DFT results

| compound | space group | functional | K_0 [GPa] | measured |
|---|---|---|---|---|
| Nb2WPd | Cmmm | r2SCAN meta-GGA | 221 | - |
| Mg3Pd12W | P4/mmm | EAM (force field) | 129 | - |
| Pd7Tl | Fm-3m | GFN1-xTB (tight binding) | 126 | - |
| Ta4Nb5Ru | P4/mmm | r2SCAN meta-GGA | 201 | - |
| ScF3 | Pm-3m | B3LYP | 94 | bulk modulus = 61 GPa (290 K, neutron powder diffraction) |
| As2BaMnNi | I-4m2 | r2SCAN meta-GGA | 58 | - |
| cubic BaO3Zr | Pm-3m | r2SCANh | 168 | - |
| Ca2W3O8 | Cm | r2SCAN+U | 147 | - |